{"compound": "monoclinic CoMn₂Ti₂S₈", "space_group": "C2/m, monoclinic", "system": "temperature: 300 K", "method": "r²SCAN", "cutoff frequency for 50% of the phonon heat transport in 100 nm grains [1/cm]": 71, "cutoff frequency for 90% of the phonon heat transport in 100 nm grains [1/cm]": 168}
{"compound": "amorphous Ge20In8Se72", "method": "r²SCAN+rVV10", "remark": "a learned potential made the glass; this method failed its lab check; its conductivities tend to be low", "harmonic (Allen-Feldman) thermal conductivity at 100 K [W m-1 K-1]": 0.129, "harmonic (Allen-Feldman) thermal conductivity at 150 K [W m-1 K-1]": 0.137, "harmonic (Allen-Feldman) thermal conductivity at 200 K [W m-1 K-1]": 0.140, "harmonic (Allen-Feldman) thermal conductivity at 250 K [W m-1 K-1]": 0.142, "harmonic (Allen-Feldman) thermal conductivity at 400 K [W m-1 K-1]": 0.144, "harmonic (Allen-Feldman) thermal conductivity at 500 K [W m-1 K-1]": 0.145}
{"compound": "monoclinic AuSbS₃", "space_group": "P2₁/c, monoclinic", "method": "r²SCAN+rVV10", "Bader partial charge averaged over Au sites [e]": 0.43, "Bader partial charge averaged over Sb sites [e]": 1.25, "Bader partial charge averaged over S sites [e]": -0.56}
{"compound": "orthorhombic Sc₂Pt₃Si₅", "space_group": "Ibam, orthorhombic", "method": "r²SCAN", "shortest Pt–Si distance [Å]": 2.31, "shortest Sc–Si distance [Å]": 2.90}
{"compound": "orthorhombic Sc₂GaP", "space_group": "Cmcm, orthorhombic", "method": "HSE06", "remark": "without LO-TO splitting", "highest optical phonon frequency at Γ [1/cm]": 371}
{"compound": "monoclinic C₁₀H₁₄N₂NiO₆", "space_group": "P2₁, monoclinic", "method": "r²SCAN+rVV10", "elastic tensor component C44 [GPa]": 5.5, "elastic tensor component C55 [GPa]": 6.7, "elastic tensor component C66 [GPa]": 8.7, "elastic tensor component C15 [GPa]": 1.8, "elastic tensor component C25 [GPa]": 1.5, "elastic tensor component C35 [GPa]": -4.8}
{"compound": "Ta4C3", "space_group": "C2/m", "method": "r²SCAN", "heat of formation [eV per atom]": -0.62}
{"compound": "orthorhombic InAlN₂", "space_group": "Pmc2₁, orthorhombic", "system": "neutral nitrogen-site vacancy, Wyckoff position 2b (0.5, 0.37, 0.15), in the N-rich limit", "method": "r²SCAN", "defect formation energy [eV]": 2.76}
{"compound": "Au2PdSn", "space_group": "F-43m", "method": "r²SCAN", "volume-normalized absorption cross section of a small nanosphere in water (400–700 nm) [μm²/μm³]": 19, "volume-normalized absorption cross section of a small nanosphere in water (700–1350 nm) [μm²/μm³]": 5.7}
{"compound": "tetragonal HfZr₂Ag₃", "space_group": "I4/mmm, tetragonal", "method": "PBEsol", "near-Fermi-level density of states (DOS, window half-width ≈ 0.4 eV) [states/eV per atom]": 0.943}
{"compound": "amorphous Si4O5N2", "system": "O vacancy, mean over sites", "method": "HSE06", "remark": "this method failed its lab check in oxides; a learned potential made the glass; HSE06 spreads holes too much in silica; only 3 of 6 sites gave a value", "U_eff (q = 0) [eV]": 4.84}
{"compound": "monoclinic SnC₂O₄", "space_group": "C2/c, monoclinic", "system": "n-type carriers", "method": "r²SCAN with spin–orbit coupling", "remark": "The electrons are so heavy that they may hop rather than move in bands, which the calculation assumes", "maximum PF/τ at 300 K [×10¹⁰ W/(m K² s)]": 11, "maximum PF/τ at 600 K [×10¹⁰ W/(m K² s)]": 14, "maximum PF/τ at 900 K [×10¹⁰ W/(m K² s)]": 13}
{"compound": "β-NiMn", "method": "MEAM (force field)", "V/N [A^3/atom]": 11.7, "lab value": "volume 13.23 Å³/atom (diffraction)"}
{"compound": "monoclinic GaAl₃As₂Sb₂", "space_group": "Cm, monoclinic", "method": "PET-OMat-S (machine-learned potential)", "V/N [A^3/atom]": 26.8}
{"compound": "Y5In2Ge2", "space_group": "Cmce", "method": "r²SCAN", "electric field gradient Vzz at In [×10²¹ V/m²]": 15.2, "asymmetry parameter of the electric field gradient at In": 0.49, "In quadrupolar coupling magnitude [MHz]": 283, "highest NQR transition frequency for In [MHz]": 46.3, "electric field gradient Vzz at Ge [×10²¹ V/m²]": 4.92, "asymmetry parameter of the electric field gradient at Ge": 0.32}
{"compound": "trigonal CaBe₂As₂", "space_group": "P3̄m1, trigonal", "method": "r²SCAN shifted to the HSE06 gap", "calculated excess of the optical onset over the energy gap [eV]": 1.21, "absorption threshold for vertical transitions at α = 10 μm⁻¹ [eV]": 2.85, "coefficient of direct absorption for 589 nm light [per μm]": 0.045, "ideal solar cell efficiency for a 0.5 μm thick absorber with direct absorption only [%]": 6.6}